First-principles data

With r²SCAN with HSE06 band edges, we obtain for an Ag antisite on the Zn site in orthorhombic AgZnPS₄ [Pna2₁, #33] (under the most favorable growth conditions for the defect) (remark: further charges may be stable) a formation energy for EF in the middle of the band gap of -0.32 eV.
Calculations on the (1 0 0) surface plane of tetragonal SrS₂ (strontium disulfide) [I4/mcm, #140] (terminated by half a layer of Sr, with S beneath) with DFT (r2SCAN) yield a surface formation energy of 0.63 J/m2.
With r²SCAN, for the best-conducting or the mean polarisation, we obtain for cubic PdScTe [F-43m, #216] (wavelength: 633, thickness: 10) (remark: above a zero of ε1 at 1.75 eV that is too damped to count) an energy of the lowest-lying plasmon mode for the most conducting or the mean polarization of 13.23 eV.
Calculations on orthorhombic Sr₂IrP [Amm2, #38] with r²SCAN+rVV10 yield an ε2 at 3 eV excluding the intraband (Drude) term of 10 and an ε2 at 5 eV excluding the intraband (Drude) term of 5.2.
With DFT (r2SCAN), we obtain for an Y-for-Gd substitution in tetragonal GdVO₄ (gadolinium vanadate) [I4₁/amd, #141] (on 1 of 6 sublattice sites) a ΔE_sub of -0.28 eV.
With DFT (r2SCAN), we obtain for monoclinic GaAlS₃ [Cc, #9] (300 K) a frequency at which the normalised accumulated lattice thermal conductivity for 100 nm crystallites reaches 50% of 65 1/cm and a frequency at which the normalised accumulated lattice thermal conductivity for 100 nm crystallites reaches 90% of 139 1/cm.
Calculations on monoclinic SrHfVO₅ [C2/c, #15] with r²SCAN+U and HSE06 yield a static εr of 24.8.
Calculations on PbCdI4 [C2/m] with r²SCAN+rVV10 shifted to the HSE06 gap yield a refractive index at 589 nm nearly normal to the bc plane of 2.46, a refractive index for 589 nm light polarised parallel to the b-axis of 2.52 and a refractive index (589 nm, 7° from c) of 2.57.
Calculations on orthorhombic YAlSe₃ [Ama2, #40] with r²SCAN+rVV10 yield an average Y Bader charge of 1.98 e, an average Al Bader charge of 2.22 e and an average Se Bader charge of -1.40 e.
Calculations on a Sn-for-Bi substitution in Aurivillius-phase strontium bismuth tantalate [Cmc2₁, #36] with r²SCAN with HSE06 band edges yield a zero-phonon line for hole capture in charge state -1 of 2.23 eV, a Franck–Condon shift for hole capture at charge -1 of 1.18 eV, an average phonon energy for hole capture in charge state -1 of 43 meV, a Huang–Rhys factor S (lower bound, hole capture, q = -1) of 27.4, a classical barrier for nonradiative hole capture in charge state -1 of 0.24 eV and an emission peak energy for radiative hole capture in charge state -1 of 1.06 eV.
With hybrid DFT (HSE06), we obtain for tetragonal La₂SnN₂Se₂ [I4/mmm, #139] a computed direct gap Eg,dir of 1.249 eV.
Calculations on cubic MgPtAs [F-43m, #216] with N12 yield a frequency of the lowest Γ-point optical mode (negative values denote imaginary frequencies) of 115.6 1/cm.
Calculations on triclinic Hg₂SbF₅ [P1, #1] with r²SCAN+rVV10 yield an energy spacing of the two uppermost valence bands of 1.04 eV.
Calculations on a F–F defect pair (F_{O}–F_{O}) in HfZrO₄ (HZO) [Pc, #7] (ordered alloy phase) with PBE0 yield a binding energy of the complex (energy released on pairing) for F_{O}¹⁺ + F_{O}¹⁺ → (F_{O}–F_{O})²⁺ of -0.16 eV.
With DFT (r2SCAN), we obtain for CaNiP2 [I-4m2] a wavelength of the reflectance dip of 550 nm and a R_min at the reflectivity dip of 28 %.
With DFT (PBEsol), we obtain for monoclinic NbMoCo [Cm, #8] (Cm ordering) a DOS near EF (about ±0.4 eV) of 1.038 states/eV per atom and a relative energy E_rel (reference: I4mm ordering) of 88.17 meV per atom.
With DFT (r2SCAN), we obtain for orthorhombic Ni₂GeSi [Pmn2₁, #31] an ε2 at 0.5 eV excluding the intraband (Drude) term of 23, an ε2 at 0.75 eV excluding the intraband (Drude) term of 20, an ε2 at 1 eV excluding the intraband (Drude) term of 14, an ε2 at 1.25 eV excluding the intraband (Drude) term of 16, an ε2 at 1.5 eV excluding the intraband (Drude) term of 19 and an ε2 at 2 eV excluding the intraband (Drude) term of 22.
Calculations on trigonal BaMgAg₂V₂O₈ [P-3, #147] (ε = +1.6% along [0001], all other strain components zero) with HSE06+BSE yield a binding energy Eb of the lowest-energy direct exciton of 1.012 eV, a lowest optically allowed excitonic transition energy of 3.711 eV and a 589 nm refractive index with excitonic contributions included of 2.165.
Calculations on tetragonal SrLaRh₅As₂ [P4/mmm, #123] with DFT (r2SCAN) yield an average Bader volume per Sr atom of 17.5 Å3, an average Bader volume per La atom of 18.1 Å3, an average Bader volume per Rh atom of 18.8 Å3 and an average Bader volume per As atom of 18.4 Å3.
With HSE06 + SOC, we obtain for Ba2Ca2Sb2S [I4/mmm] a carrier concentration n = p in the undoped material at 600 K of 4.7e+15 cm^-3 and a carrier concentration n = p in the undoped material at 900 K of 1.8e+17 cm^-3.
With DFT (r2SCAN), we obtain for Ca2MgPt3Al4 [P-4m2] a minimum platinum–aluminum bond distance d_min of 2.50 Å, a minimum magnesium–aluminum bond distance d_min of 2.65 Å and a minimum calcium–platinum bond distance d_min of 3.19 Å.
With DFT (PBEsol), we obtain for a N-for-C substitution (site 6 of 6) in monoclinic Si₂C₃ [Cm, #8] (on 1 of 30 sublattice sites) (remark: doubtful: the cell isn't fully relaxed) a total spin moment per cell of 0.972 μB and a maximum atom-resolved spin moment of 0.249 μB.
With DFT (r2SCAN), we obtain for dittmarite-type KMgPO₄·H₂O an average volume per atom of 10.9 A^3/atom. In the lab, KMgPO4·H2O (Pmn21) shows a volume of 10.95 Å³/atom (224 K, diffraction).
Calculations on Cd4ZnS5 [I-4m2] with TASK yield an average electron effective mass of 0.22 m0.
Calculations on tetragonal Mg₄ZnSe₅ [I-4m2, #119] with WC yield a frequency of the lowest Γ-point optical mode (negative values denote imaginary frequencies) of 47.59 1/cm.
Calculations on tetragonal CaLa₂Pt₂ [P4/mbm, #127] with DFT (r2SCAN) yield a C11 of 77.9 GPa, a C12 of 64.9 GPa, a C13 of 58.4 GPa, a C33 of 107 GPa, a C44 of 18.6 GPa and a C66 of 24.1 GPa.
Calculations on monoclinic YbCrF₅ [C2/c, #15] with r²SCAN+U yield a density of states at the Fermi level of 0.82 per eV per atom.
With DFT (r2SCAN), we obtain for monoclinic Pd₄CuBi [C2/m, #12] a Pd 4d PDOS at EF (states/eV/Pd atom) of 0.30, a Cu 3d PDOS at EF (states/eV/Cu atom) of 0.15, a Bi 6s PDOS at EF (states/eV/Bi atom) of 0.086 and a Bi 6p PDOS at EF (states/eV/Bi atom) of 0.41.
With r²SCAN with HSE06 band edges, we obtain for a Cl-for-O substitution in berlinite (aluminum phosphate) [P3₁21, #152] (6c site at fractional coordinates (0.16, 0.74, 0.78), growth optimized for forming this defect) a charge-state +1 formation energy (EF at the VB maximum) of -2.42 eV, a charge-state 0 formation energy (EF at the VB maximum) of 2.90 eV and a charge-state -1 formation energy (EF at the VB maximum) of 7.72 eV.
With DFT (r2SCAN), we obtain for trigonal Na₆Sr₁₈FeRu₅O₃₆ [P-3, #147] an average volume per atom of 13.9 A^3/atom.
Calculations on tetragonal Fe₅Pt₄Co [P4/mmm, #123] with DFT-LDA (remark: doubtful: it includes the strain energy of another functional's geometry) yield an E_f of -0.05 eV/atom.
With DFT (r2SCAN), we obtain for tetragonal ScZrTi₂P₂ [I4mm, #107] a DOS near EF (about ±0.2 eV) of 0.673 states/eV per atom.